Computed values

Q: What does DFT (PBE) give for cubic ZrC?
A: The volume per atom is 13.0 Å³/atom.
When it is measured, the volume is 12.98 Å³/atom (298 K, diffraction).

Q: What does DFT-LDA give for L10 ZnPd?
A: The volume per atom is 13.2 Å³/atom.
In experiments on it, the volume is 14.06 Å³/atom (diffraction).

Task: estimate the HSEsol result for rhombohedral Cd₃LiKS₄ [No. 160].
Answer: volume per atom 23.5 Å³/atom

Task: estimate the DFT (r2SCAN) result for LaHg2 [P6/mmm].
Answer: volume per atom 26.5 Å³/atom
When LaHg2 (P6/mmm) is measured, the volume is 25.83 Å³/atom (diffraction).

Task: estimate the r²SCAN+rVV10 result for TiVRe2 [Fm-3m].
Answer: volume per atom 14.2 Å³/atom

Task: estimate the rev-vdW-DF2 result for triclinic BrCl₆I [No. 1].
Answer: volume per atom 29.6 Å³/atom

Task: estimate the MACE-MPA-0 (machine-learned potential) result for trigonal Al₂Ni [No. 164].
Answer: volume per atom 13.8 Å³/atom

Task: estimate the r²SCAN+rVV10 result for tetragonal Bi₂LuO₄Br [No. 123].
Answer: volume per atom 16.8 Å³/atom
Experimentally, it has a volume of 16.82 Å³/atom (diffraction).